Computed values

formula, space group, system, theory, remark, result, expt.
C4H7I2NS2, Cc, -, r2SCAN+rVV10, -, shear modulus of elasticity 4.9 GPa; Young's modulus 13.0 GPa; Poisson coefficient 0.32; ρ 2.73 g/cc; bulk modulus B 11.6 GPa; universal anisotropy factor AU 2.1, -
OsTi5, C2/m, -, "r2SCAN, for the best-conducting or the mean polarisation", above a zero of ε1 at 1.26 eV that is too damped to count, lowest plasmon energy (best-conducting or mean polarization) 18.62 eV, -
CdZr4(PO4)6, R-3, -, r2SCAN, -, low-frequency dielectric constant 9.1, -
LaHICl, P63mc, at 600 K, r2SCAN+rVV10, -, median velocity of phonons carrying heat along the best-conducting direction 1.7 km s⁻¹; median lifetime of the phonons responsible for heat conduction along the easiest heat-flow direction 7.1 ps, -
Zn2CrSbO6, P21/m, -, r2SCAN+U, -, Curie point temperature 7.0 K; TMF 23 K; Curie–Weiss temperature 23 K; width of the magnon spectrum 7.7 meV, -
Au4BaSe3, Cmcm, -, r2SCAN, -, DOS near EF (about ±0.4 eV) 0.215 states/eV per atom, -
trigonal NbLiO3, -, +0.5% biaxial strain in the (11-20) plane, N12, -, average volume per atom 10.5 Å3/atom, "unstrained NbLiO3 (R3c): volume 10.62 Å³/atom (293 K, diffraction)"
In3ZnAsSe4, P1, -, r2SCAN and r2SCAN+rVV10, -, frequency of the highest polar LO mode 245 cm^-1, -
NiTi0.75Mn0.25O3, R-3, random alloy, r2SCAN+U, -, enthalpy of mixing 8.7 meV per atom; regular-solution coefficient of the mixing energy 0.231 eV per shared site; net spin magnetic moment per atom 0.25 μ_B/atom; ρ 5.21 g/cc; volume in excess of the Vegard's law prediction 0.0 %, -
zircon-type ScAsO4, I41/amd, "Cl_O defect, in the growth that favours it most", r2SCAN with HSE06 band edges, -, defect formation energy at the valence band maximum (q = +1) -0.30 eV; defect formation energy at the valence band maximum (q = 0) 3.44 eV; defect formation energy at the valence band maximum (q = -1) 6.55 eV, -
AuNi, Pm-3m, -, r2SCAN+SOC, -, DOS near EF (about ±0.2 eV) 1.180 states/eV per atom, -
GaLiCs2As2, Cmce, -, HSE06+D3, -, ΔHf -0.71 eV atom⁻¹, -
AlZnPd14, P4/mmm, -, r2SCAN, -, magnetic moment per atom 0.00 μ_B/atom, -
Pd4RhFe4, I4/mmm, "neutral Rh_Pd defect, 27-atom cell, from the pure elements", r2SCAN, -, defect formation energy 0.03 eV, -
ULiRb2Te4, P2/m, -, r2SCAN+rVV10, -, convex hull distance ΔE_hull 90 meV per atom; E_coh 3.48 eV atom⁻¹; ρ 5.34 g/cc; formation enthalpy with spin-orbit coupling -1.082 eV atom⁻¹, -
CaH4P2O4, C2/c, -, r2SCAN+rVV10, -, electric field gradient Vzz at Ca 0.78 ×10²¹ V/m²; asymmetry parameter η of the Ca EFG tensor 0.44; Ca quadrupolar coupling constant CQ (absolute value) 0.770 MHz; frequency of the uppermost Ca NQR line 0.162 MHz; electric field gradient Vzz at P 1.25 ×10²¹ V/m²; asymmetry parameter η of the P EFG tensor 0.46, -
cubic AlP(110)/rhombohedral MnTiO3(01-12) heterojunction, -, -, r2SCAN+rVV10 with HSE06 band edges, -, ΔEv (AlP relative to MnTiO3) 1.10 eV; ΔEc (AlP relative to MnTiO3) 0.00566 eV, -
Rh2Cs3O6, R-3, -, r2SCAN, -, mean Bader basin volume V_Bader of Cs 34.3 Å3; mean Bader basin volume V_Bader of Rh 11.1 Å3; mean Bader basin volume V_Bader of O 14.9 Å3, -
InCr4GeN2, P-6m2, -, r2SCAN, -, unscreened Drude plasma energy 2.61 eV; smallest principal value of unscreened ħω_p 0.93 eV; ħω of the lowest plasmon 14.62 eV; solar absorptivity of the opaque material 47 %; T_vis of a 10 nm film 23 %; bandwidth of hyperbolic dispersion 0.00 eV, -
SrHOI, C2/m, on the lattice of SrHOBr, SevenNet-l3i5 (machine-learned potential), -, Hill shear modulus 5.20 GPa; Young's modulus (Voigt–Reuss–Hill average) 14.92 GPa; VRH Poisson's ratio 0.435; vL (polycrystal) 3.179 km s⁻¹; transverse elastic wave velocity in the polycrystal 1.080 km s⁻¹; Debye temperature from elastic constants 131.4 K, -
AlLa4SbSe2, P2/m, -, HISS, -, DOS near EF (about ±0.2 eV) 0.240 states/eV per atom, -
Bi10Mo3O24, C2, -, r2SCAN, -, "single-axis rms displacement u_rms (Bi, 298 K) 0.094 Å; single-axis rms displacement u_rms (Mo, 298 K) 0.102 Å; single-axis rms displacement u_rms (O, 298 K) 0.135 Å", -
ordered Nb3Mo0.5W0.5, Cmmm, -, r2SCAN, -, average volume per atom 17.3 Å3/atom, -
WPtNi2Al4, R3m, +0.75% uniaxial strain along [11-20], HSE06, -, theoretical band-gap energy 0.00 eV, -
Co21Nd5B4, P6/mmm, -, r2SCAN, -, g(EF) 0.75 per eV per atom, -
GaIn2Co2, Immm, -, r2SCAN, -, average volume per atom 16.1 Å3/atom, -
GaNi15Si4, P4/mmm, -, r2SCAN, -, saturation magnetization 0.097 T; spin polarization at EF -70 %, -
V9S8, P1, -, HSE06, -, theoretical band-gap energy 0.73 eV, -
AgMgSr2(110) slab, P4/mmm, 5.5 Å film, HSE03+SOC, -, theoretical band-gap energy 0.00 eV, -
ZnYPO, R-3m, H_i defect, HSE06, -, (+/-) level relative to the valence band maximum 0.24 eV; (+/-) level's depth below the conduction band minimum 1.80 eV, -
Li4Si2H, Cmmm, -, r2SCAN, -, Re(ε) at 633 nm 9.5; imaginary part of the dielectric constant at a wavelength of 633 nm 3.7, -
Rh2PtIn, P4/mmm, -, PET-OMat-S (machine-learned potential), -, average volume per atom 15.9 Å3/atom, -